{"formula": "Al₄Ga₅Zn", "sg": "I4", "xc": "r2SCAN", "zz component of the Zn electric-field-gradient tensor in its principal axis system [×10²¹ V/m²]": 0.84, "asymmetry parameter of the electric field gradient at Zn": 0.00, "magnitude of e²qQ/h at the Zn site [MHz]": 2.48, "Zn NQR frequency ν_NQR (highest line) [MHz]": 0.743, "zz component of the Al electric-field-gradient tensor in its principal axis system [×10²¹ V/m²]": -1.40, "asymmetry parameter of the electric field gradient at Al": 0.54}
{"formula": "C₉H₁₅BN₈", "sg": "P-1", "xc": "HSE06", "theoretical energy gap [eV]": 5.88}
{"formula": "Hg₃AgCl₈", "sg": "P-1", "xc": "r2SCAN+rVV10 shifted to the HSE06 gap", "theoretical absorption onset energy minus bandgap [eV]": 0.05, "photon energy hν at the 10 per micron onset of direct absorption [eV]": 1.69, "direct-transition absorption coefficient α(589 nm) [per μm]": 2.8, "theoretical maximum power conversion efficiency of a 0.5 μm thick solar cell from direct absorption [%]": 22.2}
{"formula": "NiCoN", "sg": "P4/mmm", "xc": "r2SCAN", "ΔEf [eV per atom]": 0.11}
{"formula": "AlBi₃O₆", "sg": "Cmc2₁", "case": "holes in the valence band", "xc": "r2SCAN + spin-orbit coupling", "S at carrier concentration 1e+18 cm⁻³ and T = 600 K [μV/K]": 796, "S at carrier concentration 1e+19 cm⁻³ and T = 600 K [μV/K]": 597, "S at carrier concentration 1e+20 cm⁻³ and T = 600 K [μV/K]": 400, "S at carrier concentration 1e+21 cm⁻³ and T = 600 K [μV/K]": 211}
{"formula": "GaSi3C3N", "sg": "Pm", "case": "electrons", "xc": "r2SCAN + spin-orbit coupling", "S at carrier concentration 1e+18 cm⁻³ and T = 300 K [μV/K]": -442, "S at carrier concentration 1e+19 cm⁻³ and T = 300 K [μV/K]": -249, "S at carrier concentration 1e+20 cm⁻³ and T = 300 K [μV/K]": -90, "S at carrier concentration 1e+21 cm⁻³ and T = 300 K [μV/K]": -35}
{"formula": "NdCd", "sg": "Pm-3m", "xc": "r2SCAN+SOC", "remark": "doubtful: differences from other cells or methods may come from unequal k-meshes, smearings or other settings", "net spin moment [Bohr magnetons per atom]": 1.89}
{"formula": "Ti₃C₂N", "sg": "P-3m1", "xc": "LDA", "DOS near EF (about ±0.2 eV) [states/eV per atom]": 0.238}
{"formula": "AuPt₂Ca₃", "sg": "P4/mmm", "xc": "r2SCAN", "average QTAIM atomic volume of Ca [Å3]": 12.9, "average QTAIM atomic volume of Pt [Å3]": 30.1, "average QTAIM atomic volume of Au [Å3]": 31.5}
{"formula": "AlCu₂Eu", "sg": "R-3m", "xc": "PBEsol", "remark": "doubtful", "DOS near EF (about ±0.2 eV) [states/eV per atom]": 1.243}
{"formula": "hafnium trisulphide (HfS₃)", "sg": "Cmcm", "case": "point defect Cl_S, Wyckoff 4c, x = 0, y = 0.72, z = 0.25, in the chemical potential limit that most favors the defect", "xc": "r2SCAN+rVV10 with HSE06 band edges", "midgap formation energy [eV]": 0.80}
{"formula": "amorphous Ta2O5", "case": "Pt on Ta's site, mean over sites", "xc": "HSE06", "remark": "this method failed its lab check; a learned potential made the glass", "(0/−) level relative to the valence band maximum [eV]": 1.53, "(0/−) level's depth below the conduction band minimum [eV]": 3.35, "(−/2−) level relative to the valence band maximum [eV]": 3.04, "(−/2−) level's depth below the conduction band minimum [eV]": 1.84, "(2−/3−) level relative to the valence band maximum [eV]": 2.81, "(2−/3−) level's depth below the conduction band minimum [eV]": 2.08}
{"formula": "Be₁₂SiB₆", "sg": "Cm", "xc": "r2SCAN", "net spin moment [Bohr magnetons per atom]": 0.00}
{"formula": "AlBa₄SbO₈", "sg": "Cmmm", "xc": "r2SCAN", "max. phonon frequency [cm⁻¹]": 687, "centroid of the phonon DOS [cm⁻¹]": 290, "Debye temperature from the mean phonon frequency [K]": 556, "largest phonon DOS gap [cm⁻¹]": 0, "E_ZPE [meV/atom]": 53.9, "cv at 298 K [kJ/(kg K)]": 0.350}
{"formula": "a-Al₀.₇₉Zr₀.₂₁O₁.₆", "xc": "r2SCAN+rVV10", "remark": "a learned potential made the glass", "mass per unit volume [g cm⁻³]": 3.81}
{"formula": "ordered In₀.₇₅Ga₀.₂₅P", "sg": "P-4m2", "case": "neutral point defect V_In (site 1 of 2), supercell size: 32 atoms", "observed": "In0.75Ga0.25P (P63mc): band gap 1.6 eV (nanostructure, 10 K, photoluminescence assigned to band-to-band emission)", "xc": "TASK", "theoretical largest eigenvalue gap in the neighborhood of the Fermi level [eV]": 1.687, "theoretical E_LUMO − E_HOMO [eV]": 0.000}